Laboratory data

When Ce3Tl (Pm-3m, Z = 1, diffraction) is measured, the cell volume V is 125.8 Å³, or 31.46 Å³ per atom.